Computed values

Task: estimate the r2SCAN result for YSc2 (Cm).
Answer: states at the Fermi level per eV per atom of its element (Y 4d) 0.76 and states at the Fermi level per eV per atom of its element (Sc 3d) 0.79

Q: What does r2SCAN give for Sr2Pd6GaSn (C2/m)?
A: The mean Bader basin volume (Sr) is 19.9 Å³, the mean Bader basin volume (Pd) is 23.2 Å³, the mean Bader basin volume (Ga) is 16.0 Å³ and the mean Bader basin volume (Sn) is 22.7 Å³.

Q: What does r²SCAN shifted to the HSE06 gap give for AgGaS2 (Pmn21)?
A: The refractive index at long wavelengths is 2.65, the electronic permittivity is 7.00, the refractive index at 589 nm is 2.84, the birefringence at long wavelengths is 0.035, the birefringence at 589 nm is 0.281 and the onset of direct absorption at 1 per μm is 0.87 eV.
As measured, AgGaS2 (I-42d) has an electronic permittivity of 5.7 (optical reflectivity) and a size of the birefringence of 0.054 (at 10600 nm). As measured, AgGaS2 (chalcopyrite, I-42d) has a refractive index of 2.4 (mid-infrared).

Q: What does HSE06 give for Rb3CuO3 (P-1)?
A: The calculated least direct gap is 2.67 eV and the calculated band gap with spin-orbit coupling is 2.67 eV.

Task: estimate the r²SCAN+rVV10 result for ZrSb (P63/mmc).
Answer: formation energy -0.8 eV/atom

Task: estimate the r2SCAN result for Co3Cu5 (R-3m).
Answer: formation energy 0.0 eV/atom

Q: What does r²SCAN+U give for CaCu3MnRu3O12 (R-3)?
A: The calculated whole band gap of the insulating spin is 0.95 eV.

Task: estimate the r²SCAN+rVV10 shifted to the HSE06 gap result for Er2SiBr2 (P-3m1).
Answer: refractive index at long wavelengths 3.70, electronic permittivity 13.7, refractive index at 589 nm 2.08, birefringence at long wavelengths 1.438, birefringence at 589 nm 1.271 and onset of direct absorption at 1 per μm 0.76 eV

Task: estimate the HSE06 result for the (001) face of SrGd2O4 (Pnma) (outermost layer O, subsurface O and Sr, from the bulk band edges).
Answer: surface ionization energy 6.2 eV

Task: estimate the r2SCAN result for Ti9C2O4 (P-3c1).
Answer: volume 11 Å³/atom

Q: What does r2SCAN give for the Sc-Nb pair (Sc_Hf–Nb_Hf) in monoclinic HfO2 (P21/c)?
A: The lowest energy found relative to the nearest pair (charge 0, 4.54 Å apart) is 0.13 eV.

Task: estimate the HSE06 result for a Se dopant on an O site in a-In2O3 (remark: this method missed its lab check; a learned potential made the glass).
Answer: standard deviation over sites of the vertical level above valence band (charge +1 to +2) 0.16 eV and standard deviation over sites of the vertical level above valence band (charge 0 to +1) 0.16 eV

Task: estimate the r2SCAN result for La3MgNi3 (Cmcm).
Answer: volume 22 Å³/atom

Q: What does r2SCAN give for the (010) face of LaNbO4 (P2/c) (d_slab = 11.3 Å)?
A: The surface electron affinity is 3.0 eV.

Task: estimate the r2SCAN result for LiCd2AlSe4 (I-4).
Answer: elastic Debye temperature 221.8 K

Q: What does PBEsol+DMFT at 600 K with a fixed double counting, paramagnetic give for MnFe2Co3 (P4/mmm)?
A: The paramagnet's gap by DMFT is 0.0 eV, the largest instantaneous local moment along one axis by DMFT is 3.58 μB and the paramagnet's largest lasting local moment along one axis by DMFT is 3.38 μB.